Hf(10-10)/CoGa3(100) stack
functional: r2SCAN+rVV10
W_sep: 3.60 J/m^2
shortest nearest-neighbor distance across the interface: 2.42 Å
work function of Hf minus that of CoGa3: -0.512 eV

C54 RuAl2
functional: HSE06
θ_D from the mean sound velocity: 606.0 K
expt.: Debye temperature 520 K (orthorhombic TiSi2 type, ceramic, from elastic constants, ultrasonic pulse echo)

ErAs(100)/CaSe(100) stack, lattice match 2
functional: r2SCAN+rVV10
remark: this method failed a lab check: work of separation
W_sep: 0.462 J/m^2

monoclinic C12H9I2N3Pb (Cc)
functional: r2SCAN+rVV10
energy above the convex hull: 147 meV/atom
cohesive energy of the solid: 5.06 eV atom⁻¹
mass density: 3.09 g/cm^3
ΔE_f with SOC: -0.085 eV atom⁻¹

monoclinic mercury zinc selenide (Hg2ZnSe3) (Cc)
functional: r2SCAN + SOC
remark: The undoped crystal's own electrons and holes change the coefficient by 10 μV/K or more up to 10¹⁹ per cm³ at 300 K, up to 10²⁰ at 600 K and up to 10²⁰ at 900 K, and the second set's often at heavier doping and lower temperature too. Those values, of which some even have their sign reversed, hang on the gap, and on giving electrons and holes the same relaxation time. r2SCAN usually makes a gap too narrow. HSE06 gives these bands a gap of 0.47 eV
n_i at 300 K: 4.2e+17 cm⁻³
n_i at 600 K: 2.2e+18 cm⁻³
n_i at 900 K: 6.1e+18 cm⁻³

cubic Sr(NO3)2 (Pa-3)
functional: PBE+D3
a-axis length: 7.827 Å
expt.: a = 7.83 Å (G2_1 type, cubic)

trigonal magnesium zinc phosphide (MgZn2P2) (P-3m1)
functional: HSE06
highest zone-centre vibrational wavenumber from HSE06, excluding the LO shift: 297 1/cm
integrated molar absorption coefficient of the strongest IR line at the HSE06 level: 1749 km/mol per formula unit
summed intensity of all IR-active modes per unit volume with the HSE06 hybrid functional: 39.68 km/mol per Å³
fraction of the total IR intensity in the strongest line (HSE06): 50 %
ν (strongest IR line, HSE06): 254 1/cm

orthorhombic neptunium plutonium sulfide (NpPuS3) (Pnma)
functional: r2SCAN
DOS at the Fermi level (SOC included): 0.09 per eV per atom

rhombohedral lithium zirconium chloride (Li2ZrCl6) (R-3)
functional: rVV10
remark: without LO-TO splitting
highest-frequency Γ mode without LO–TO splitting: 335 1/cm

triclinic thallium lead iron bromide (Tl2PbFeBr6) (P-1)
functional: HSE06
largest magnitude of the magnetisation integrated over one Fe-centred atomic sphere: 3.61 μB

orthorhombic intermetallic TiNbMo6 (Amm2), neutral antisite Ti on the Mo sublattice (site 1 of 4), 32 atoms per supercell
functional: LDA
DOS near E_F (about ±0.4 eV): 0.723 states/eV per atom

orthorhombic intermetallic Li2Au5Al (Pbam)
functional: r2SCAN
rigidity modulus: 26 GPa
elastic modulus: 72 GPa

monoclinic CaSn(AsO4)2 (C2/m), negative charge carriers (e⁻)
functional: r2SCAN + SOC
maximum PF/τ at 300 K: 2.9 ×10¹⁰ W/(m K² s)
maximum PF/τ at 600 K: 7.8 ×10¹⁰ W/(m K² s)
maximum PF/τ at 900 K: 14 ×10¹⁰ W/(m K² s)

Tl3La2DySe6 (C2/m)
functional: HSE06
remark: 4f levels left out
computed E_g (direct): 2.32 eV
computed band gap with SOC: 1.85 eV
computed minimum direct band gap with spin-orbit coupling: 2.22 eV

BeZnSn2As4 (I-4), put: acceptor, on: cation, density: saturated, kelvin: 300, level: hse06-edges
functional: py-sc-fermi, on r2SCAN's energies with HSE06's band edges
remark: or more
log10 of the dissolved acceptor concentration in cm⁻³: 20.7

orthorhombic silver nickel scandium fluoride (Ag2NiScF7) (Imm2)
functional: r2SCAN+U
energy above the convex hull: 13 meV/atom
mass density: 4.94 g/cm^3

thiospinel CuIr2S4 (Fd-3m), (100) surface
functional: r2SCAN+rVV10
surface energy: 1.14 J/m^2

intermetallic NbPd2, (110)-oriented slab, t ≈ 9 Å, outermost Nb atoms replaced with Ta
functional: r2SCAN
workfunction: 4.81 eV

Rb2Au2PaTe4 (C2/m)
functional: HSE06
computed E_g (direct): 1.34 eV

triclinic Ba4Si2SeS7 (P1)
functional: PBEsol
static ε_r: 14.2

CsCd5Cl11 (C2/m)
functional: r2SCAN+rVV10 shifted to the HSE06 gap
RI (long-wavelength limit): 1.79
ion-clamped dielectric constant: 3.21
n(589 nm): 1.82
long-wavelength birefringence: 0.055
refractive-index anisotropy at 589 nm: 0.060
Abbe number (ν_d): 35

HfGaAl (Imma)
functional: r2SCAN
remark: metallic, and in good metals electrons carry most of the heat
electronic thermal conductivity from the Wiedemann–Franz law at 300 K: 27 W/m-K
ratio of bulk to shear moduli (K/G): 1.34
v_l: 5.31 km/s
transverse wave speed c_T: 3.25 km/s
average acoustic velocity: 3.59 km/s
Debye temperature T_D: 418 K
κ_min: 1.0 W/m-K

orthorhombic intermetallic FePtNi3 (Imm2)
functional: PBEsol
mass density: 12.20 g/cm^3
mean nearest-neighbor separation: 2.452 Å
a-axis length: 2.584 Å
cell length b: 3.512 Å
c-axis length: 12.80 Å
average nearest-neighbor distance at the 12-coordinate Pt site: 2.584 Å

Ni3In (Pm-3m), Mn substituting for Ni, 16.7% Mn
functional: PBEsol+DMFT
largest local d moment surviving at long times in the paramagnet: 3.627 μB
maximum equal-time d-shell moment: 3.756 μB

monoclinic Rh4Si3As (Pm)
functional: r2SCAN
average QTAIM charge of Rh: -0.65 e
average QTAIM charge of Si: 0.83 e
average QTAIM charge of As: 0.08 e

orthorhombic In2GeS (Cmcm)
functional: r2SCAN+rVV10
formation energy per atom: -0.28 eV atom⁻¹

tetragonal MoO2(101)/SrTl(111) stack
functional: r2SCAN+rVV10
W_sep: 1.68 J/m^2
shortest nearest-neighbor distance across the interface: 2.39 Å

rhombohedral YSeF (R-3m)
functional: r2SCAN
formation energy per atom: -3.18 eV atom⁻¹

AsHSe2 (P-1)
functional: r2SCAN
non-SOC r2SCAN band gap: 0.26 eV

monoclinic C10H9NO (P21)
functional: r2SCAN+rVV10
size of the N NMR quadrupolar coupling C_Q: 3.83 MHz
N NQR frequency ν_NQR (highest line): 2.92 MHz

tetragonal Ca2Rh4Sb3As (P-4m2)
functional: r2SCAN
imaginary part of the interband dielectric function at 3 eV: 7.9
imaginary part of the interband dielectric function at 5 eV: 7.0

La6FeCoSn2 (I4mm)
functional: r2SCAN
formation energy per atom: -0.41 eV atom⁻¹